Calculations on B4As3N (space group P-43m, No. 215) with DFT-PBEsol yield a V/N of 11.4 Å³/atom.
Calculations on RbGaS3 (rubidium gallium sulfide) (space group P21/c, No. 14) with DFT (r2SCAN) yield a V/N of 28.3 Å³/atom.
Calculations on zinc blende indium phosphide (space group F-43m, No. 216) with PET-MAD-S 1.6 (machine-learned potential) yield a V/N of 25.7 Å³/atom. Measurements on it find a volume of 25.27 Å³/atom (diffraction).
With r²SCAN+rVV10, we obtain for KBiTc2O6 (space group R3) a V/N of 12.4 Å³/atom.